Calculated properties

[PET-MAD-S 1.6 (machine-learned potential)] beta-Ga2O3: volume = 11 Å3/atom; vs lab value: volume 10.44 Å³/atom (273 K, diffraction)